Computed values

When K3B6O10Br (R3m) is calculated with r²SCAN, the mean phonon frequency (K) is 132 cm-1, the mean phonon frequency (B) is 889 cm-1, the mean phonon frequency (O) is 580 cm-1 and the mean phonon frequency (Br) is 76 cm-1. We ran r2SCAN + spin-orbit coupling on CrFeNi2 (I-4m2) and found that its spin magnetisation is 0.10 T. We ran HSE06 + spin-orbit coupling on Nb2Se9 (P-1) and found that its undoped Seebeck coefficient with scattering by density of states (900 K) is -668 μV/K. We ran PBEsol on AgCl6Ta (R-3) (+1.5% biaxial strain parallel to (0001)) and found that its energy relative to the unstrained cell is 0.863 meV/atom and its mean in-plane stress, positive in tension is 0.360 GPa. We ran r²SCAN on F2K2O5P2 (C2/c) and found that its energy above hull is 0.0 meV/atom, its cohesive energy is 4.81 eV/atom and its density is 2.49 g/cm³. We ran r2SCAN+U on Cr2O7Y2 (I4_1/a) and found that its Curie temperature is 188 K, its mean field temperature is 268 K, its Curie Weiss temperature is 268 K, its magnon bandwidth is 95 meV, its spin wave stiffness is 171 meV Å² and its exchange stiffness is 2.2 pJ/m. We ran PBEsol on As2SSc3 (Immm) (-3% biaxial strain parallel to (100)) and found that its lowest optical phonon at the zone centre (negative if imaginary) is 113.9 cm⁻¹. When O24P6V3W (P1) is calculated with r2SCAN+U, the electrons per atom (filled shells, V 3d) is 2.9, the band centre from the valence band top (filled shells, V 3d) is -3.82 eV, the electrons per atom (filled shells, W 5d) is 3.0, the band centre from the valence band top (filled shells, W 5d) is -6.66 eV, the electrons per atom (filled shells, P 3p) is 1.0 and the band centre from the valence band top (filled shells, P 3p) is -6.24 eV. We ran PET-OMAD-S (machine-learned potential) on AgSnF6 (P-1) (+1.5% biaxial strain in the (001) plane) and found that its volume is 15.6 Å³ per atom. When unstrained AgSnF6 (P-1) is measured, the volume is 14.73 Å³/atom (diffraction). When Cu4MnPd (C2/m) is calculated with r²SCAN, the nearest neighbours (Cu–Cu) is 2.56 Å, the nearest neighbours (Mn–Cu) is 2.61 Å and the nearest neighbours (Pd–Cu) is 2.62 Å. We ran r2SCAN with HSE06 band edges on F on S's site in IrS2 (Pnma) (site 4c at 0.49 0.25 0.72, in the growth that favours it most) and found that its formation energy with Fermi level in mid gap is 0.53 eV. When LaInAl (Pnma) is calculated with r²SCAN, the nearest neighbours (In–Al) is 2.80 Å and the nearest neighbours (La–Al) is 3.37 Å.